Computed values

[r2SCAN] Sn₅As₄S (space group I4/mmm): energy above hull (E_hull) = 52 meV per atom, E_coh = 3.18 eV atom⁻¹, total DOS at the Fermi energy = 0.39 per eV per atom, bare Sommerfeld coefficient = 9.2 mJ/(mol K²), mass density = 6.44 g/cm^3, formation enthalpy with spin-orbit coupling = -0.101 eV atom⁻¹
[r2SCAN] MgNiCuSn (space group F-43m): energy above hull (E_hull) = 77 meV per atom, E_coh = 3.52 eV atom⁻¹, total DOS at the Fermi energy = 0.28 per eV per atom, bare Sommerfeld coefficient = 2.64 mJ/(mol K²), mass density = 7.37 g/cm^3, formation enthalpy with spin-orbit coupling = -0.138 eV atom⁻¹
[r2SCAN+rVV10] non-crystalline Ge₀.₁₂As₀.₃Te₀.₂₆S₀.₃₂ (remark: a learned potential made the glass): lattice vibrational entropy at 300 K = 4.64 k_B per atom, ZPVE = 30.9 meV per atom
[r2SCAN] Mo₃MnB₃ (space group Cmcm): energy above hull (E_hull) = 53 meV per atom, E_coh = 5.98 eV atom⁻¹, total DOS at the Fermi energy = 0.41 per eV per atom, bare Sommerfeld coefficient = 6.72 mJ/(mol K²), mass density = 8.51 g/cm^3
[r2SCAN] Rh2MoAl (space group P4/mmm): energy above hull (E_hull) = 26 meV per atom, E_coh = 5.68 eV atom⁻¹, total DOS at the Fermi energy = 0.28 per eV per atom, bare Sommerfeld coefficient = 2.68 mJ/(mol K²), mass density = 9.86 g/cm^3
[a learned potential, harmonic, at constant volume, without any electrons' part, on a structure that the potential relaxed and DFT didn't] NdFeO₃ (space group Pnma): constant-volume heat capacity CV at 298 K (MLIP, harmonic approximation) = 100.0 J/(mol K)
[r2SCAN] Zn8Ga6Al (space group R-3): energy above hull (E_hull) = 130 meV per atom, E_coh = 2.03 eV atom⁻¹, total DOS at the Fermi energy = 0.29 per eV per atom, bare Sommerfeld coefficient = 10.3 mJ/(mol K²), mass density = 6.37 g/cm^3
[r2SCAN] Pt₂Al (space group Pmma): energy above hull (E_hull) = 0.0 meV per atom, E_coh = 5.89 eV atom⁻¹, total DOS at the Fermi energy = 0.17 per eV per atom, bare Sommerfeld coefficient = 1.20 mJ/(mol K²), mass density = 15.8 g/cm^3, formation enthalpy with spin-orbit coupling = -0.872 eV atom⁻¹; vs experiment: formation enthalpy -264 kJ/mol (quoted from the de Boer 1988 and Pretorius 1991 compilations)
[r2SCAN+rVV10] non-crystalline hafnium zirconium oxynitride (Zr/(Hf+Zr) = 0.41, N/(N+O) = 0.39) (remark: a learned potential made the glass): lattice vibrational entropy at 300 K = 2.41 k_B per atom, ZPVE = 67.9 meV per atom
[r2SCAN] Sc₂ZrNbN₄ (space group P2/m): energy above hull (E_hull) = 85 meV per atom, E_coh = 6.82 eV atom⁻¹, total DOS at the Fermi energy = 0.33 per eV per atom, bare Sommerfeld coefficient = 6.24 mJ/(mol K²), mass density = 6.07 g/cm^3
[PBEsol+DMFT] VHf₂Se₆ (space group P-31m): electronic specific-heat coefficient γ = 48.942 mJ/(mol K²)
[r2SCAN] LaMn₂As₂ (space group I4/mmm): energy above hull (E_hull) = 52 meV per atom, E_coh = 4.17 eV atom⁻¹, total DOS at the Fermi energy = 0.41 per eV per atom, bare Sommerfeld coefficient = 4.80 mJ/(mol K²), mass density = 6.46 g/cm^3
[r2SCAN] Zr₆Co₂₃ (space group Fm-3m): phonon entropy Sph(50 K) = 44 J/(mol K), phonon entropy Sph(100 K) = 218 J/(mol K), phonon entropy Sph(200 K) = 571 J/(mol K), phonon entropy Sph(298 K) = 829 J/(mol K), phonon entropy Sph(600 K) = 1314 J/(mol K), phonon entropy Sph(1000 K) = 1676 J/(mol K)
[r2SCAN+rVV10] non-crystalline Zr₀.₇₂Si₀.₂₈O₂ (remark: a learned potential made the glass): lattice vibrational entropy at 300 K = 2.08 k_B per atom, ZPVE = 78.4 meV per atom
[PBEsol+DMFT] V₂AlC MAX phase (space group P6₃/mmc), uniaxial [11-20] strain of -3%: electronic specific-heat coefficient γ = 7.124 mJ/(mol K²); vs experiment: unstrained V2AlC (MAX phase, P63/mmc): Sommerfeld coefficient 9.08 mJ/(mol K²) (low-temperature heat capacity)
[r2SCAN+rVV10] Lu(OH)2Cl (space group Pnma): heat capacity at 50 K and constant volume = 18.0 J/(mol K), heat capacity at 100 K and constant volume = 43.8 J/(mol K), heat capacity at 200 K and constant volume = 78.0 J/(mol K), heat capacity at 298 K and constant volume = 97.8 J/(mol K), heat capacity at 600 K and constant volume = 121.2 J/(mol K), heat capacity at 1000 K and constant volume = 130.8 J/(mol K)